DFT results

Task: estimate the DFT-PBEsol result for Pt5Y (P6/mmm).
Answer: volume per atom 18 Å³/atom

Q: What does DFT (LDA) give for Na2Te (Fm-3m)?
A: The volume per atom is 30 Å³/atom.
Experiment gives it a volume of 32.60 Å³/atom (diffraction).

Q: What does DFT-PBE give for CaSn2Y2 (P4/mbm)?
A: The volume per atom is 29 Å³/atom.

Task: estimate the DFT-r2SCAN result for IrNaS2 (R3m).
Answer: volume per atom 18 Å³/atom

Task: estimate the DFT-PBEsol result for CrB-type CoTh.
Answer: volume per atom 20 Å³/atom
In the lab, it shows a volume of 21.16 Å³/atom (diffraction).

Task: estimate the DFT-PBE result for AgMo3 (P4/mmm).
Answer: volume per atom 16 Å³/atom

Task: estimate the DFT-PBE result for HfO6Pb2Zr (Pmm2).
Answer: volume per atom 15 Å³/atom

Q: What does r2SCAN+D3 give for Nb2CS2 (R-3m)?
A: The volume per atom is 16 Å³/atom.
Measurements on it find a volume of 15.76 Å³/atom (diffraction).